When Cd2Be4S3Se3 (P3m1) is calculated with HISS+SOC, the calculated energy gap is 3.61 eV. When Cs2IrO2F4 (No. 12) is calculated with r2SCAN, the electric field gradient Vzz at Cs is 3.12 ×10²¹ V/m², the (Vxx − Vyy)/Vzz at the Cs site is 0.12, the Cs quadrupolar coupling magnitude is 0.259 MHz, the highest-frequency Cs NQR line is 0.055 MHz, the electric field gradient Vzz at O is 9.60 ×10²¹ V/m² and the (Vxx − Vyy)/Vzz at the O site is 0.35. We ran r2SCAN on Mn3As7 (Im-3m) and found that its distance between the nearest manganese and arsenic atoms is 2.50 Å. We ran r²SCAN+U on MnAl2O4 spinel and found that its magnetization M is 0.00 μB/atom. We ran CHGNet 0.3.0+D3(BJ) (machine-learned potential) on chalcopyrite CuGaSe2 (uniaxial strain ε = +1.6% along [100]) and found that its V/N is 21.6 Å3/atom. As measured, unstrained CuGaSe2 (I-42d) has a volume of 21.76 Å³/atom (293 K, diffraction). We ran r²SCAN+rVV10 and r²SCAN on ZB InP and found that its second-order elastic constant C11 is 99.8 GPa, its second-order elastic constant C12 is 56.5 GPa and its second-order elastic constant C44 is 45.7 GPa. Experimentally, it has a C11 of 102.2 GPa (zinc-blende, single crystal, 298 K, average of three measurements, ultrasound velocity), a C12 of 57.6 GPa (cubic ZnS structure) and a C44 of 45.6 GPa (zincblende, 300 K). We ran r2SCAN on NiAuSi2 (nickel gold silicide) (No. 164) and found that its density of states at the Fermi energy including spin-orbit interaction is 0.36 per eV per atom. We ran r2SCAN on Na6CeO5 (I4mm) and found that its V/N is 14.1 Å3/atom. We ran r2SCAN on Ba6Mg23In intermetallic (No. 225) and found that its Mg–Mg nearest-neighbor distance is 3.15 Å and its distance between the nearest barium and indium atoms is 3.42 Å. When a random solid solution of Al3.467Y0.533C3 (No. 166) is calculated with HSE06 (remark: The cell didn't keep the structure that is given, since its atoms moved up to 1.5 Å from their sites, so its values are those of a distorted form), the calculated energy gap is 1.97 eV. When La2YCoIn (P4/mmm) is calculated with r2SCAN, the magnetization M is 0.00 μB/atom. We ran the study of a defect (r²SCAN, against HSE06's band edges, with one trapped carrier's self-interaction removed) on a P-on-S substitution in Be3SeS2 (No. 36) and found that its defect formation energy (DFE) with EF at the center of the band gap, under defect-favoring growth conditions is 0.37 eV.